Computed values

Calculations on cubic NdAlO3 with r2SCAN yield a static εr of 46.1. Experimentally, NdAlO3 (perovskite, R-3c) has a static permittivity of 22.3 (at microwave frequency).
Calculations on Zr2Ni2InBi in I-42d with r2SCAN yield a static εr of 27.0.
With PBEsol+U, we obtain for Ba2Cu2FeF12 in P-1 a static εr of 11.9.
With r2SCAN+U and HSE06, we obtain for GdMnGe2O7 in Cmme a static εr of 12.0.
Calculations on rock-salt NaCl in Fm-3m (+0.8% biaxial strain in the (110) plane) with PBEsol yield a static εr of 6.2. Experimentally, unstrained NaCl (Fm-3m) has a static permittivity of 6.12 (298 K, DC).
Calculations on ScSnF7 in P21 with r2SCAN yield a static εr of 8.2.
Calculations on VP2O7 in C2/c with r2SCAN+U and HSE06 yield a static εr of 5.5.
With r2SCAN, we obtain for In2O3 in R-3 (under +2.25% shear between [11-20] and [1-100]) a static εr of 11.3.
Calculations on Li8GeO6 in P63cm with r2SCAN yield a static εr of 7.2.
With r2SCAN, we obtain for NaLiSe in Pnma a static εr of 9.5.
Calculations on Sc2SbAsO6 in R3m with r2SCAN yield a static εr of 10.6.
With r2SCAN and r2SCAN+rVV10, we obtain for C2H5CdN3O5S in P-1 a static εr of 5.3.
With PBEsol, we obtain for LiLuPtGe in F-43m (remark: doubtful) a static εr of 28.9.
Calculations on CaSnWO6 in P312 with r2SCAN yield a static εr of 17.4.
With HSE06, we obtain for PrScO3 in Pnma a static εr of 23.3. Experimentally, PrScO3 (Pnma) has a static permittivity of 29 (film, along b, microwave microscopy).
Calculations on ordered Ba0.8Sr0.2Te in I4/mmm with r2SCAN and r2SCAN+rVV10 yield a static εr of 11.2.
With r2SCAN, we obtain for BeHgZn2S4 in R3m (-1.5% uniaxial strain parallel to [1-100]) a static εr of 11.0.
Calculations on CoF2 in Pa-3 with r2SCAN+U and HSE06 yield a static εr of 9.7. Experiment gives CoF2 (rutile, P42/mnm) a static permittivity of 4.91 (single crystal, along c, 300 K, infrared reflectivity).
Calculations on MnFeS2 in P-4m2 with r2SCAN+U+rVV10 and HSE06 yield a static εr of 10.2.
With r2SCAN, we obtain for SrAu2P4 in Fddd a static εr of 18.7.
Calculations on RbV5S8 in Cm with r2SCAN+U and HSE06 yield a static εr of 14.3.
Calculations on double perovskite La2MgTiO6 with r2SCAN yield a static εr of 32.0. In the lab, it shows a static permittivity of 27.6 (powder, microwave resonator).
Calculations on RbNaMgO2 in C2/c (at 20 GPa) with PBEsol yield a static εr of 8.2.
Calculations on half-Heusler HfRhSb in F-43m with PBEsol yield a static εr of 21.8.